compound & symmetry & case & theory & remark & result & experimental value \\
\hline
Ca2V2O7 & C2/m & - & PET-MAD-S 1.6+D3(BJ) (machine-learned potential) & - & G$_{VRH}$ 30.43 GPa; Young's modulus (Voigt–Reuss–Hill average) 80.79 GPa; isotropic Poisson ratio (VRH) 0.327; longitudinal wave speed c$_L$ in a polycrystal 6.231 km s⁻¹; transverse acoustic velocity v$_T$ in polycrystalline form 3.157 km s⁻¹; Debye temperature derived from elastic moduli 431.7 K & - \\
Zr$_4$IrPd$_3$ & Pm, No. 6 & - & r²SCAN & - & mean imaginary part of the interband dielectric function from 800 to 2500 nm 37 & - \\
NiZnAl$_{10}$Ge$_2$ & I4mm, No. 107 & - & GGA-PBEsol & - & formation energy per atom -0.1 eV per atom & - \\
Ca$_4$GeP & P4/mmm, No. 123 & - & r²SCAN & - & formation energy per atom -0.9 eV per atom & - \\
BaCaZnP$_2$ & Cmc2$_1$, No. 36 & - & r²SCAN and r²SCAN+rVV10 & - & n (E ∥ a) 2.987; index of refraction for b-polarized light 2.980; refractive index for light polarized along the c axis 2.955 & - \\
MoP & P6$_3$/mmc, No. 194 & - & HSE06 & - & V/N 14 Å³/atom & MoP (P-6m2): volume = 14.35 Å³/atom (diffraction) \\
HfZrFeCo & F-43m, No. 216 & - & r²SCAN & - & density of states at the Fermi level with spin-orbit coupling 0.45 per eV per atom; atomisation energy per atom including spin-orbit effects 5.45 eV per atom & - \\
Sr$_2$AuBi$_2$ & C2/m, No. 12 & - & r²SCAN+rVV10 & - & G-modulus 18.6 GPa; Young's modulus of elasticity 48.2 GPa; Poisson's ratio ν 0.30; volumetric mass density 8.32 g/cm³; bulk modulus of elasticity 38.5 GPa; universal elastic anisotropy (A$_U$) 0.66 & - \\
CoIr$_2$ & P-3m1, No. 164 & - & r²SCAN & - & density of states at the Fermi level with spin-orbit coupling 1.11 per eV per atom; atomisation energy per atom including spin-orbit effects 5.77 eV per atom & - \\
Ba2 Cu1 F1 Mg1 O2 Te1 & P4/nmm & - & HSE06+D3 & - & magnetization M 0.0 μB per atom & - \\
Sr2BiGeSe5 & Cmc21 & - & r²SCAN+rVV10 & - & Ge quadrupolar coupling constant C$_Q$ (absolute value) 30.4 MHz; Ge NQR frequency ν$_{NQR}$ (highest line) 4.94 MHz & - \\
Mg2CdZn2Te5 & I-4m2 & - & r²SCAN+rVV10 and r²SCAN & - & max. longitudinal piezo coefficient e 0.08 C/m²; highest longitudinal piezoelectric charge constant d 1.8 pC/N; largest shear piezoelectric strain coefficient 3.6 pC/N; abs(d$_h$) 0.0 pC/N; highest longitudinal piezoelectric coefficient g 22.2 mV m/N; max. coupling kt² 0.1 % & - \\
NbIr2Co & Ama2 & - & GGA-PBEsol & - & bulk elastic modulus 314 GPa & - \\
BaTiO$_3$ & C222$_1$, No. 20 & F substitutional on O (F$_{\mathrm{O}}$), 4b site (0, 0.52, 0.25), under growth conditions most favorable to the defect & r²SCAN with HSE06 band edges & further charges may be stable & defect formation energy ΔH$_D$,q (q = +1, E$_F$ = E$_V$) -3.60 eV & - \\
La$_2$Rh$_3$Bi$_2$ & I2$_1$3, No. 199 & - & r²SCAN & - & volumetric mass density 9.65 g/cm³; E$_{hull}$ (compound itself excluded from the hull) -27 meV atom⁻¹; cohesive energy per atom 4.87 eV per atom; DOS at E$_F$ 0.43 per eV per atom & - \\
ScOBr & C2/m & on the lattice of ScOI & LDA & - & average electron effective mass 1.56 m_e & - \\
zinc-blende GaAs & - & vacancy–S complex (v$_{\mathrm{As}}$–S$_{\mathrm{As}}$) & r²SCAN & the host may rearrange around S_As–v_As(0); S_As–v_As can rearrange into a lower defect; v_As can rearrange into a lower defect & complex binding energy for S$_{\mathrm{As}}$ (q = +1) + v$_{\mathrm{As}}$ (q = -1) ⇌ (S$_{\mathrm{As}}$–v$_{\mathrm{As}}$) (q = 0) (positive means attraction) 0.56 eV & - \\
Ge$_3$Si$_2$O(PO$_4$)$_6$ & P-31c, No. 163 & absolute temperature 600 K & r²SCAN & - & median mean free path Λ of thermal energy carriers 3.5 nm; median v$_g$ of heat-carrying phonons 2.8 km s⁻¹; τ$_{median}$ of heat-conducting phonons 1.5 ps & - \\
GdFe(CN)$_6$·4H$_2$O & Cmcm, No. 63 & - & r²SCAN+rVV10 & - & elastic tensor component C$_{11}$ 61.0 GPa; elastic tensor component C$_{12}$ 24.4 GPa; elastic tensor component C$_{13}$ 34.7 GPa; elastic tensor component C$_{22}$ 47.0 GPa; elastic tensor component C$_{23}$ 30.5 GPa; elastic tensor component C$_{33}$ 56.7 GPa & - \\
AgBi$_2$RhO$_6$ & R3, No. 146 & - & HSE06 + SOC & - & number density of carriers of each sign without doping at 600 K 9.9e+16 per cm³; number density of carriers of each sign without doping at 900 K 3e+18 per cm³ & - \\
Mg$_3$IrIn & P2$_1$/m, No. 11 & - & r²SCAN & - & formation energy per atom -0.3 eV per atom & - \\
211 MAX phase Nb$_2$AlC & - & - & r²SCAN & - & ω$_p$ (E ∥ a) 5.6 eV; c-axis plasma frequency 2.5 eV & - \\
LuCoSi & P4/nmm & - & MS0 & - & formation energy per atom -0.7 eV per atom & - \\
γ-Ge3N4 & Fd-3m & - & HSE06 & - & theoretical direct band gap 3.561 eV; median optical excitation energy 9.774 eV & - \\
In$_2$Se$_3$ & Imm2, No. 44 & n-type conduction & r²SCAN + SOC & The undoped crystal's own electrons and holes change the coefficient by 10 μV/K or more up to 10¹⁸ per cm³ at 900 K, and the second set's often at heavier doping and lower temperature too. Those values hang on the gap, and on giving electrons and holes the same relaxation time. r2SCAN usually makes a gap too narrow. HSE06 gives these bands a gap of 1.14 eV & Seebeck coefficient at 900 K and a carrier concentration of 1e+18 cm⁻³ -324 μV/K; Seebeck coefficient at 900 K and a carrier concentration of 1e+19 cm⁻³ -207 μV/K; Seebeck coefficient at 900 K and a carrier concentration of 1e+20 cm⁻³ -78 μV/K & - \\
SrIrGe$_3$ & I4mm, No. 107 & - & r²SCAN & - & mean Bader atomic volume of strontium 18.0 Å^3; mean Bader atomic volume of iridium 24.5 Å^3; mean Bader atomic volume of germanium 19.6 Å^3 & - \\
Hf4Al11Si & Pmmm & - & r²SCAN & - & intraband plasma frequency 4.45 eV; √⟨v_F²⟩ 6.31 ×10⁵ m/s; ρ·λ 17.4 ×10⁻¹⁶ Ω m²; smallest intraband plasma frequency 3.43 eV; largest intraband plasma frequency 4.88 eV; best-axis ρλ 14.4 ×10⁻¹⁶ Ω m² & - \\
Hf$_6$PdGe$_2$ & P-62m, No. 189 & - & r²SCAN & - & mean Bader atomic volume of hafnium 17.3 Å^3; mean Bader atomic volume of palladium 23.8 Å^3; mean Bader atomic volume of germanium 24.3 Å^3 & - \\
Y$_5$MgAg$_4$ & P4/mmm, No. 123 & - & r²SCAN & - & ρ(300 K) 30 μΩ·cm & - \\
low clinoenstatite MgSiO$_3$ & - & absolute temperature 300 K & r²SCAN & - & lattice heat conductivity 8.8 W/(m·K); lattice thermal conductivity without isotope scattering 8.9 W/(m·K); κ$_{lat}$ (grain size 100 nm) 6.0 W/(m·K); lattice thermal diffusivity 3.4 mm²/s; volumetric specific heat at constant volume 2.57 MJ/(m³ K); specific-heat-weighted anharmonic phonon linewidth in percent of frequency 1.1 & MgSiO3 (enstatite, Pbca): thermal conductivity = 4.5 W/(m K) (298 K, average of literature measurements, mostly 20-35 C) \\
ordered Mg$_{0.5}$Cd$_{0.5}$S$_{0.75}$Te$_{0.25}$ & R3m, No. 160 & - & MACE-MPA-0 (machine-learned potential) & - & formation energy per atom -0.9 eV per atom & - \\
MgPdAl$_2$ & Pnma, No. 62 & - & r²SCAN & - & Pd 4d PDOS at E$_F$ (states/eV/Pd atom) 0.087; Al 3p PDOS at E$_F$ (states/eV/Al atom) 0.23 & - \\